Calculated properties

r²SCAN+U run on Na2AgPuBr6 (No. 14) finished: μ_Pu = 4.81 Bohr magnetons
r²SCAN run on Ge11Si18As3 (No. 1) finished: formation enthalpy = 0.06 eV atom⁻¹
r²SCAN + spin-orbit coupling run on IrTaO4 (No. 109) (remark: The undoped crystal's own electrons and holes change the coefficient by 10 μV/K or more up to 10¹⁸ per cm³ at 900 K, and the second set's often at heavier doping and lower temperature too. Those values hang on the gap, and on giving electrons and holes the same relaxation time. r2SCAN usually makes a gap too narrow. HSE06 gives these bands a gap of 2.34 eV) finished: intrinsic carrier concentration at 600 K = 2.2e+15 cm^-3, intrinsic carrier concentration at 900 K = 2.6e+17 cm^-3
HSE06 run on In2GaP2As (I-4m2), +1.5% biaxial strain in the (001) plane finished: theoretical minimum direct band gap = 1.175 eV
HSE06 run on Sc2Hf4AsP (No. 38), (1+1) SL finished: atomic volume = 20.1 Å³/atom
r²SCAN run on Ti2CBi (R-3m) finished: EFG V_zz (Ti) = 2.65 ×10²¹ V/m², Ti quadrupolar asymmetry parameter η_Q = 0.00, abs(C_Q) for Ti = 15.8 MHz, maximum titanium nuclear quadrupole resonance (NQR) frequency = 3.39 MHz, EFG V_zz (C) = 0.32 ×10²¹ V/m², C quadrupolar asymmetry parameter η_Q = 0.00
r²SCAN+rVV10 run on KBaNbSe4 (No. 11) finished: b-axis hole mass m_h,b = 0.50 m₀, hole eff. mass (6° from [10−1]) = 1.8 m₀, hole eff. mass (7° from [101]) = 8.5 m₀
r²SCAN run on B11 TiAg finished: total e–ph coupling constant = 0.17, share of the total EPC constant due to the three lowest-frequency phonon branches = 29 %, superconducting transition temperature = 0.00 K, anisotropic T_c = 0.00 K, renormalized Sommerfeld coefficient γ_0(1 + λ_ep) = 1.8 mJ/(K² mol of formula units), Fermi-level density of states g(E_F) summed over spin = 0.33 per eV per atom
HSE06 run on Li2Ti6O13 (C2/m), Ti vacancy, site 4i at 0.23 0 0.77 (remark: further charges may be stable) finished: (−/4−) transition level above the valence band = 2.31 eV, (−/4−) transition level below the conduction band = 2.32 eV
r²SCAN run on GaSbSSe3 (No. 1) finished: softest optical mode frequency at q = 0 (negative if unstable) = 46.71 cm^-1
r²SCAN run on Ta2Ru5Al3 (No. 2), neutral missing Ru atom (site 2 of 3), 30-atom simulation cell finished: mean outward displacement of first-shell atoms from the defect site = -0.054 Å, maximum change in position of a host atom = 0.069 Å
r²SCAN+SOC run on ScPtZn (No. 63), neutral Pt self-interstitial, 36-atom simulation cell finished: average DOS within approximately ±0.4 eV of the Fermi level = 0.439 states/eV per atom
r²SCAN run on Na2S2O7 (No. 2), at a temperature of 300 K finished: cubic anharmonicity of the forces at classical thermal amplitudes as a percentage of the harmonic term = 14
HSE06 run on O3-LiCoO2 finished: HSE06 maximum zone-center phonon frequency without the non-analytical term correction = 632 cm^-1, HSE06 Raman efficiency of the most intense line above 50 cm⁻¹ = 234.2 10⁻⁹ per cm and steradian, total Raman dS/dΩ (HSE06, non-LO modes with ω > 50 cm⁻¹) = 317.8 10⁻⁹ per cm and steradian, fraction of the total integrated Raman intensity in the strongest peak (HSE06) = 74 %, HSE06 Raman shift of the most intense line = 628 cm^-1 [experiment: highest zone-centre phonon = 595 cm⁻¹ (rhombohedral layered, Raman spectroscopy)]
r²SCAN run on CuGeO3 (No. 14), at a temperature of 600 K finished: κ_L along a in a single 100 nm grain = 4.0 W/m-K, intragranular κ_lat along the b axis (grain size 100 nm) = 4.4 W/m-K, phonon thermal conductivity in the c direction inside one 100 nm grain = 5.2 W/m-K
r²SCAN with HSE06 band edges run on BaSi(PO4)2 (No. 12), Mn dopant on a Si site, optimal growth conditions for forming the defect finished: defect formation energy of the -1 charge state for E_F at the valence band edge = 3.37 eV, defect formation energy of the -2 charge state for E_F at the valence band edge = 8.32 eV